Simulation summary

GaS (gallium(II) sulfide) in Pnnm, No. 58, temperature: 300 by HSE06 hybrid DFT => BTE-calculated κ_latt in the direction of easiest heat flow at room temperature (DFT-HSE06) 13.24 W/mK, direction-averaged LTC in the isotopically pure limit at room temperature (phonon BTE at the HSE06 level) 11.00 W/mK, relative contribution of four-phonon processes to the scattering of heat-carrying modes at room temperature, from the Boltzmann transport equation with HSE06 6.8 %, phonon mean free path at 50% cumulative lattice thermal conductivity at room temperature (BTE, HSE06) 111.7 nm, κph(300 K) along a from HSE06 Boltzmann transport calculations 6.59 W/mK, κph,b (300 K, HSE06 BTE) 12.86 W/mK [measured: GaS (P63/mmc): thermal conductivity 10 W/(m K) (single crystal, in the basal plane, 295 K, steady-state heat flow)]
Mg3ZnSe4 in P-43m, temperature: 300 by HSE06 hybrid DFT => BTE-calculated κ_latt in the direction of easiest heat flow at room temperature (DFT-HSE06) 15.97 W/mK, direction-averaged LTC in the isotopically pure limit at room temperature (phonon BTE at the HSE06 level) 17.04 W/mK, relative contribution of four-phonon processes to the scattering of heat-carrying modes at room temperature, from the Boltzmann transport equation with HSE06 14.5 %, phonon mean free path at 50% cumulative lattice thermal conductivity at room temperature (BTE, HSE06) 127.2 nm, κph(300 K) along a from HSE06 Boltzmann transport calculations 15.97 W/mK, κph,b (300 K, HSE06 BTE) 15.97 W/mK
Cu₂MgSiSe₂S₂ in C2, No. 5 by HSE06 hybrid DFT => BTE-calculated κ_latt in the direction of easiest heat flow at room temperature (DFT-HSE06) 4.46 W/mK
chalcopyrite magnesium germanium phosphide by HSE06 hybrid DFT => BTE-calculated κ_latt in the direction of easiest heat flow at room temperature (DFT-HSE06) 26.34 W/mK